How well do first-principles methods describe rhombohedral Bi2Se3?

Lattice thermal conductivity at 300 K. Experiment gives 2.4 W/(m K) (thermal conductivity, tetradymite, 300 K). Calculations give 1.8 W/(m K) with Boltzmann equation in PET-MAD (on a structure that the potential relaxed and DFT didn't), by the Boltzmann equation in a learned potential, 1.98 W/(m K) with Boltzmann equation in r²SCAN+D4, 2.47 W/(m K) with Boltzmann equation in the hybrid HSE06+D3, by the Boltzmann equation in HSE06 and 2.1 W/(m K) with r²SCAN+rVV10.

Static dielectric constant. Measurements give 100 (rhombohedral layered (tetradymite type), single crystal, in the basal plane, 300 K, far-infrared reflectivity), 113 (in the basal plane) and 96 (in the basal plane, 298 K, from oscillator fit, free-carrier term separated, infrared reflectance). Calculations give 57.9 with r²SCAN and r²SCAN+rVV10, 57.9 with r²SCAN+rVV10 and 58.7 with r²SCAN+D4.

Bulk modulus. In the lab it is 53 GPa (rhombohedral tetradymite, 300 K, high-pressure powder XRD) and 32.9 GPa (powder, equation-of-state fit). Calculations give 31 GPa with DFT (PBEsol), 11.2 GPa with DFT (PBE), 45.7 GPa with HSE06+D3, 17.6 GPa with BEEF-vdW, 23 GPa with DFT (r2SCAN), 29.7 GPa with OFR2, 37.5 GPa with vdW-DF3-opt2, 39.01 GPa with PBE+D3(BJ), 44.2 GPa with DFT (LDA), 33.6 GPa with optB88-vdW, 44.2 GPa with HSE06+D3, Reuss's bound, as under hydrostatic pressure, 26.2 GPa with r²SCAN0, 47.73 GPa with revPBE+D3(BJ) and 21.2 GPa with MS2.

Volume. Measurements give 28.38 Å³/atom (diffraction). Calculations give 29.36 Å³/atom with r²SCAN+D4, 30.08 Å³/atom with r²SCANh, 28.74 Å³/atom with vdW-DF3-opt2, 29 Å³/atom with r²SCAN+D3(BJ), 27.25 Å³/atom with DFT (LDA), 26.57 Å³/atom with PBEsol+D3(BJ), 32.11 Å³/atom with DFT (PBE), 31.15 Å³/atom with MACE-MPA-0 (a learned potential that was trained on PBE), at its own relaxed structure and not DFT's, 29.03 Å³/atom with PBE+D3, 28.26 Å³/atom with SevenNet-l3i5+D3(BJ) (machine-learned potential), 30.26 Å³/atom with DFT (r2SCAN), 27.57 Å³/atom with revPBE+D3, 28.27 Å³/atom with DFT (PBEsol) and 30.31 Å³/atom with r²SCAN-L.

Lattice constant a. Measurements give 4.14 Å and 4.15 Å (Bi2Te3 type). Calculations give 4.142 Å with PBE+D3, 4.14 Å with vdW-DF-cx, 4.164 Å with DFT (r2SCAN), 4.189 Å with DFT (PBE), 4.139 Å with revTPSS, 4.103 Å with DFT (LDA), 4.143 Å with r²SCAN+D3(BJ), 4.17 Å with r²SCAN-L, 4.154 Å with r²SCANh, 4.129 Å with DFT (PBEsol), 4.144 Å with r²SCAN+rVV10, 4.226 Å with BEEF-vdW, 4.142 Å with r²SCAN+D3 and 4.127 Å with OFR2.

Band gap. Experiment gives 0.27 eV (tetradymite, 298 K), 0.3 eV (298 K) and 0.28 eV (tetradymite type). Calculations give 0.20 eV with PBE+D3, 0.25 eV with MS2, 5.37 eV with revM11, 0.50 eV with HSEsol, 0.52 eV with HSE06@PBE, 0.86 eV with G0W0 from r²SCAN, 0.41 eV with DFT (r2SCAN), 0.16 eV with DFT (PBE), 0.62 eV with r²SCAN+D3(BJ), 0.85 eV with GW (G0W0 from r²SCAN), 0.20 eV with DFT (LDA), 0.15 eV with DFT (PBEsol), 0.69 eV with hybrid DFT (HSE06) and 0.15 eV with PBE+D4.

Lattice constant c. Measurements give 28.64 Å (tetradymite type, hexagonal axes) and 28.7 Å (rhombohedral tetradymite, single crystal, hexagonal setting, powder XRD). Calculations give 30.22 Å with DFT (r2SCAN), 29.74 Å with SCAN, 28.9 Å with rev-vdW-DF2, 28.58 Å with vdW-DF-cx, 29.35 Å with r²SCAN+D3, 27.97 Å with DFT (LDA), 29.27 Å with r²SCAN+D3(BJ), 30.41 Å with vdW-DF2, 31.49 Å with DFT (PBE), 30.43 Å with LAK, 29.05 Å with rVV10, 30.19 Å with r²SCAN-L, 28.14 Å with revPBE+D3 and 28.54 Å with DFT (PBEsol).

Heat capacity at 300 K. Experiment gives 132.6 J/(mol K) (heat capacity, single crystal, 298.15 K, low-temperature calorimetry). Calculations give 123.5 J/(K mol Bi2Se3) with r²SCAN+rVV10.

Formation energy. Experiment gives -145.5 kJ/mol, or -0.3016 eV/atom (formation enthalpy, 298.15 K, selected average of experimental determinations), -145.5 kJ/mol, or -0.3016 eV/atom (formation enthalpy, 298.15 K), -140.2 kJ/mol, or -0.2906 eV/atom (formation enthalpy) and -139.95 kJ/mol, or -0.2901 eV/atom (formation enthalpy). Calculations give -0.439 eV/atom with r²SCAN+D4, -0.412 eV/atom with MACE-MPA-0 (a learned potential that was trained on PBE), at its own relaxed structure and not DFT's, -0.384 eV/atom with rev-vdW-DF2, -0.407 eV/atom with SevenNet-l3i5+D3(BJ) (machine-learned potential), -0.437 eV/atom with r²SCAN+D3(BJ), -0.394 eV/atom with BEEF-vdW, -0.378 eV/atom with DFT (PBEsol), -0.392 eV/atom with DFT (PBE), -0.383 eV/atom with vdW-DF-cx, -0.431 eV/atom with DFT (r2SCAN), -0.364 eV/atom with DFT (LDA), -0.418 eV/atom with HSE06+D3, -0.439 eV/atom with r²SCAN+rVV10 and -0.436 eV/atom with r²SCAN-L.

Highest zone-center phonon (calculated without LO-TO splitting). Experiment gives 174.5 cm⁻¹ (single crystal, Raman scattering). Calculations give 183.7 cm⁻¹ with r²SCAN+D3(BJ), 208.2 cm⁻¹ with GFN1-xTB (tight binding), 191.8 cm⁻¹ with HSE06+D3(BJ), 183.9 cm⁻¹ with PET-OMAD-S+D3(BJ) (machine-learned potential), 183 cm⁻¹ with r²SCAN+rVV10, 183 cm⁻¹ with r²SCAN+D4, 180.1 cm⁻¹ with DFT (LDA), 169.3 cm⁻¹ with rVV10, 177.6 cm⁻¹ with PET-OMat-S+D3(BJ) (machine-learned potential), 180.6 cm⁻¹ with PBE+D4, 175 cm⁻¹ with rev-vdW-DF2, 178 cm⁻¹ with PBE+D3, 178.5 cm⁻¹ with PBE+D3(BJ) and 188.5 cm⁻¹ with MACE-MPA-0+D3(BJ) (machine-learned potential).